Calculated properties

formula; space group; case; theory; remark; result; experiment
monoclinic NpYSr2O6; P21/c; -; r2SCAN+U; -; "largest magnetic moment from the spin density integrated over an atomic sphere 1.84 Bohr magnetons; relative energy of the lowest-lying non-altermagnetic spin structure (lowest altermagnet taken as zero) -0.6 meV per magnetic atom"; -
wurtzite AlN; P63mc; -; PBEsol; -; formation enthalpy -1.5 eV per atom; formation enthalpy -76.1 kcal/mol, or -1.65 eV/atom (298 K, dissociation pressure)
tetragonal AlPt2CaSi; I-4m2; -; r2SCAN; -; "absolute value of eQV_zz/h at the aluminum nucleus 1.62 MHz; position of the highest-frequency peak in the aluminum NQR spectrum 0.485 MHz; asymmetry parameter of the electric field gradient at Si 0.00"; -
tetragonal PaLiN2; I41/amd; -; r2SCAN; -; "energy released on reaction with solid magnesium 0.00 eV per Mg atom; mass of Mg taken up in step 1 relative to initial sample mass 0.0 %"; -
orthorhombic Ti2ScN; Cmmm; interstitial Ni atom; r2SCAN; -; "single-atom nickel binding energy in the host -1.08 eV; effective volume of one added nickel atom 13.9 Å^3; difference in total cell magnetic moment (with minus without one interstitial Ni atom) 2.01 Bohr magnetons"; -
tetragonal Zn5Ag2Ni; I4/mmm; -; r2SCAN; -; N(EF) 0.29 per eV per atom; -
hexagonal Mn12Sc2Si7; P-6; -; r2SCAN; -; "shortest Mn–Si distance 2.36 Å; shortest Sc–Si distance 2.85 Å"; -
Co(PF6)2; P-1; -; r2SCAN+U+rVV10; -; net magnetization 0.0 μB/atom; -
orthorhombic Sn2Pd2CuAg3; Amm2; -; PBEsol; -; "lowest optical-branch frequency at the BZ center (negative for an imaginary mode) 54.78 cm⁻¹; EPC constant λ 0.409; average distance an electron travels between collisions at 300 K 8.304 nm"; -
MoZn5; Cmmm; -; HSE06; without LO-TO splitting; highest-frequency Γ mode without LO–TO splitting 227 cm⁻¹; -
hexagonal Zn2Ba; P6/mmm; -; HSE06; -; calculated band gap 0.0 eV; -
monoclinic AgSe4; P21/c; -; r2SCAN+rVV10; -; atomic volume 25 Å^3/atom; -
monoclinic EuO2H; -; -; r2SCAN; -; "shortest O–H distance 0.96 Å; shortest Eu–O distance 2.32 Å"; -
PtGeSe; Pca21; Cl on Se's site; r2SCAN with HSE06 band edges; further charges may be stable; "(1+/0) CTL above the VBM 0.85 eV; (1+/0) CTL below the CBM 0.01 eV"; -
hexagonal Zr4C3P; P63/mmc; -; r2SCAN; -; "unscreened Drude plasma energy 3.71 eV; lowest bare plasma energy over all polarisations 1.52 eV; lowest-energy plasmon 19.77 eV; solar absorptance of an opaque sample 51 %; daylight transmittance of a 10 nm film 32 %; hyperbolic spectral bandwidth Δ(ħω) 0.51 eV"; -
SiS2-type BeBr2 (110); -; Br-terminated, with Br and 2 Be beneath; r2SCAN+rVV10; -; tensile surface stress τ averaged over in-plane directions 0.0 N/m; -
cotunnite-type PbBr2; -; at p = 6 GPa; PBEsol; -; incompressibility 61 GPa; -
LaCo2Ga3; Cmcm; -; r2SCAN; -; formation enthalpy -0.4 eV per atom; -
monoclinic NbSr2N3; C2/c; Nb-site Ti; r2SCAN with HSE06 band edges; -; "ZPL energy for electron capture by the 0 charge state 2.59 eV; dFC (electron capture, initial charge state 0) 0.46 eV; mean phonon energy of the q → q − 1 electron-capture transition with q = 0 54 meV; lower limit of the Huang-Rhys parameter for electron capture at q = 0 8.7; classical electron capture barrier for charge state 0 2.43 eV; peak emission energy Eem for electron capture at charge 0 (if radiative) 2.13 eV"; -
CaAlO(BO3); Ccc2; -; an estimate of Ce³⁺'s light (r2SCAN+U ΔSCF and a learned potential's force constants, scaled to measurement); -; estimated Eem (Ce³⁺, 5d→4f) 3.51 eV; -
α-GaPO4; P3121; interstitial Li atom; r2SCAN with HSE06 band edges; further charges may be stable; "(1+/0) CTL above the VBM 5.04 eV; (1+/0) CTL below the CBM 1.64 eV"; -
orthorhombic Bi2MgCaBa; Cmc21; holes; HSE06+SOC; -; "thermopower at 300 K for a doping level of 1e+18 cm⁻³ 210 μV/K; thermopower at 300 K for a doping level of 1e+19 cm⁻³ 110 μV/K; thermopower at 300 K for a doping level of 1e+20 cm⁻³ 44 μV/K"; -
monoclinic Ta5VC6; C2/m; -; PET-MAD-S 1.6 (machine-learned potential); -; lowest optical-branch frequency at the BZ center (negative for an imaginary mode) 39.13 cm⁻¹; -
orthorhombic In2SrS4; Fddd; In-site Mg, 32h position, fractional coordinates 0.09, 0, 0.95; r2SCAN+rVV10 with HSE06 band edges; further charges may be stable; emission bandwidth at 300 K for electron capture by a center of charge 0 0.49 eV; -
Ga5N2As3; R3m; -; PBEsol; -; calculated band gap 0.0 eV; -
rutile GeO2; P42/mnm; -; LDA; without LO-TO splitting; highest-frequency Γ mode without LO–TO splitting 842 cm⁻¹; highest zone-centre phonon 873 cm⁻¹ (rutile-type, 300 K, micro-Raman spectroscopy)
triclinic C13H14Cl2N2O2RuS; P-1; -; r2SCAN+rVV10; -; "N 2p electron count per atom (filled states) 3.1; mean energy of the filled nitrogen 2p states measured from the valence band edge -6.47 eV; H 1s electron count per atom (filled states) 0.7; mean energy of the filled hydrogen 1s states measured from the valence band edge -5.94 eV; Ru 4d electron count per atom (filled states) 6.3; mean energy of the filled ruthenium 4d states measured from the valence band edge -2.56 eV"; -
tetragonal AlRh9V2; P4/mmm; -; HSE06; -; density of states within about 0.4 eV of the Fermi energy 0.504 states/eV per atom; -
orthorhombic CoVHf; Imma; -; r2SCAN; -; formation enthalpy -0.2 eV per atom; -
olivine-type Al2MgS4 (100); -; Mg-terminated, with 2 S beneath, from the bulk band edges; r2SCAN; -; surface ionization energy 7.0 eV; -
CaPb2O2Cl2; C2/m; -; HSE06; -; calculated band gap 3.5 eV; -
monoclinic HfTl2Sb2O6; C2/m; -; r2SCAN+rVV10; -; "principal EFG component Vzz at the Tl site -10.9 ×10²¹ V/m²; asymmetry parameter of the electric field gradient at Tl 0.31; principal EFG component Vzz at the Hf site 14.1 ×10²¹ V/m²; asymmetry parameter of the electric field gradient at Hf 0.03; absolute value of eQV_zz/h at the hafnium nucleus 1146 MHz; position of the highest-frequency peak in the hafnium NQR spectrum 246 MHz"; -